cadmium zinc telluride CdZn₂Te₃ (Cc)
functional: r2SCAN+rVV10
phonon entropy at 50 K: 47.4 J/(mol K)
phonon entropy at 100 K: 111.6 J/(mol K)
phonon entropy at 200 K: 201.0 J/(mol K)
phonon entropy at 298 K: 258.0 J/(mol K)
phonon entropy at 600 K: 360.6 J/(mol K)
phonon entropy at 1000 K: 436.8 J/(mol K)

zinc manganese indium sulfide ZnMnInS₄ (Imma)
functional: r2SCAN meta-GGA
constant-volume heat capacity at 50 K: 40.6 J/(mol K)
constant-volume heat capacity at 100 K: 95.9 J/(mol K)
constant-volume heat capacity at 200 K: 144.9 J/(mol K)
constant-volume heat capacity at 298 K: 160.3 J/(mol K)
constant-volume heat capacity at 600 K: 170.8 J/(mol K)
constant-volume heat capacity at 1000 K: 172.9 J/(mol K)

rhombohedral Ni₃S₂
functional: PBEsol+DMFT at 600 K with a fixed double counting, paramagnetic
band gap of the paramagnetic state from DMFT: 0.0 eV
correlation-induced mass enhancement calculated with DMFT: 1.50
Sommerfeld coefficient γ per formula unit from DMFT: 7.6 mJ/(mol K²)
max. local √⟨m_z²⟩ (DMFT): 1.04 μB
DMFT long-time local moment along one axis in the paramagnetic state, maximum over sites: 0.10 μB
experiment: band gap = 0 eV (a metal, no gap), Sommerfeld coefficient = 8.1 mJ/(mol K²) (at low temperatures, by heat-pulse calorimetry)

intermetallic HfZrPdAg (P4mm)
functional: r2SCAN meta-GGA
E above hull: 0.0 meV/atom
atomisation energy per atom: 5.16 eV per atom
density of states at the Fermi level: 0.48 per eV per atom
bare linear specific-heat coefficient γb: 4.52 mJ/(mol K²)
ρ: 10.57 g/cm^3
energy of formation including the spin-orbit interaction: -0.408 eV per atom

intermetallic ScRh₃ (P6₃/mmc)
functional: r2SCAN meta-GGA
E above hull: 28 meV/atom
atomisation energy per atom: 5.71 eV per atom
density of states at the Fermi level: 0.61 per eV per atom
bare linear specific-heat coefficient γb: 5.72 mJ/(mol K²)
ρ: 9.87 g/cm^3

intermetallic RuNi₂Pt₂Pd (P4/mmm)
functional: PBEsol+DMFT
coefficient of the T-linear term in the electronic heat capacity: 33.246 mJ/(mol K²)

intermetallic Ba₂LaIn₃ (Cmmm)
functional: r2SCAN meta-GGA
E above hull: 54 meV/atom
atomisation energy per atom: 3.09 eV per atom
density of states at the Fermi level: 0.44 per eV per atom
bare linear specific-heat coefficient γb: 6.30 mJ/(mol K²)
ρ: 5.82 g/cm^3

intermetallic TiNi₄Al₃ (P4/mmm)
functional: r2SCAN meta-GGA
E above hull: 24 meV/atom
atomisation energy per atom: 4.89 eV per atom
density of states at the Fermi level: 0.53 per eV per atom
bare linear specific-heat coefficient γb: 10.00 mJ/(mol K²)
ρ: 6.21 g/cm^3

La₈CN₆ (Fm-3m)
functional: a learned potential, quasi-harmonic to first order, at constant pressure, on a structure that the potential relaxed and DFT didn't
Cp at 300 K (MLIP): 348 J/(mol K)

MnNi3 (Cmmm)
functional: r2SCAN meta-GGA
E above hull: 92 meV/atom
atomisation energy per atom: 4.41 eV per atom
density of states at the Fermi level: 0.68 per eV per atom
bare linear specific-heat coefficient γb: 6.40 mJ/(mol K²)
ρ: 8.51 g/cm^3

gadolinium osmium boride Gd₂OsB₆ (Pbam)
functional: r2SCAN meta-GGA
E above hull: 0.0 meV/atom
atomisation energy per atom: 6.57 eV per atom
density of states at the Fermi level: 0.05 per eV per atom
bare linear specific-heat coefficient γb: 1.17 mJ/(mol K²)
ρ: 9.60 g/cm^3
energy of formation including the spin-orbit interaction: -0.642 eV per atom

NbCoNi3Ag (R3m)
functional: PBEsol+DMFT
coefficient of the T-linear term in the electronic heat capacity: 16.800 mJ/(mol K²)